At the DFT-HSE06 level, trigonal Pt2ScLaGe2 [P-3m1] shows a cell volume per atom of 20 Å³/atom.
According to DFT-PBEsol, orthorhombic Mg2GeO4 (magnesium orthogermanate) [Imma] has a cell volume per atom of 10 Å³/atom. Measurements on Mg2GeO4 (Fd-3m) find a volume of 10.01 Å³/atom (diffraction).